Calculated properties

- hexagonal Ru2B3 [No. 194], (20-21) facet: r²SCAN surface energy 2.82 J/m²
- GaSb/In0.0625Al0.25Ga0.6875Sb heterojunction, (001) orientation, at the in-plane lattice constant of GaSb: HSE06 with spin–orbit coupling electron barrier from the first layer into the second 0.168 eV, hole barrier from the first layer into the second 0.087 eV, calculated first layer's gap 0.589 eV, calculated second layer's gap 0.844 eV
- rhombohedral Al2O3 (0001) on orthorhombic SrCaGe (001): r2SCAN+rVV10 work of separation 2.01 J/m², shortest distance across 2.37 Å, interface dipole -1.04 eV
- melt-quenched amorphous Ti30.8Bi3O66.2: r2SCAN+rVV10 (remark: a learned potential made the glass) Cahill-Pohl minimum thermal conductivity at 300 K 1.1 W/(m K), Cahill-Pohl minimum thermal conductivity at high temperature 1.3 W/(m K), longitudinal speed of sound 5.98 km/s, transverse speed of sound 3.15 km/s
- rhombohedral Ba3GeO5 [No. 160]: r²SCAN electron mass (in the ab plane) 0.43 m_e, electron mass (along c) 0.46 m_e
- monoclinic MgNa2GeO4 [No. 7]: r²SCAN electronic permittivity 2.59, ionic permittivity 2.79, refractive index 1.61, birefringence 0.013, reflectance below the gap 0.055, electronic polarisability 8.83 Å³ per formula unit
- monoclinic MnLiCsI4 [No. 11]: r2SCAN+U+rVV10 field gradient Vzz (Cs) 1.61 ×10²¹ V/m², field gradient's asymmetry (Cs) 0.97, quadrupole coupling size (Cs) 0.133 MHz, highest NQR line (Cs) 0.026 MHz, field gradient Vzz (Li) 0.019 ×10²¹ V/m², field gradient's asymmetry (Li) 0.59
- tetragonal Os2Nb2La [No. 139]: r²SCAN interband ε2 (3 eV) 19, interband ε2 (5 eV) 15
- Sr2(OH)2IBr [Cm]: HSE calculated band gap 5.11 eV
- orthorhombic C5H2AgN5 [No. 33]: r2SCAN+rVV10 volume 10.9 Å³ per atom [lab value: volume 11.44 Å³/atom (293 K, diffraction)]
- ScHf3Mn8 [Cm]: r²SCAN shear modulus 80.5 GPa, Young's modulus 180 GPa, Poisson ratio 0.12, density 8.78 g/cm³, hydrostatic bulk modulus 78.1 GPa, universal anisotropy index 0.09
- HgBeSe2 [I-42d], La on Hg's site, in the growth that favours it most: r2SCAN with HSE06 band edges (remark: further charges may be stable) formation energy with Fermi level at valence band top (charge +1) 0.59 eV, formation energy with Fermi level at valence band top (charge -1) 4.31 eV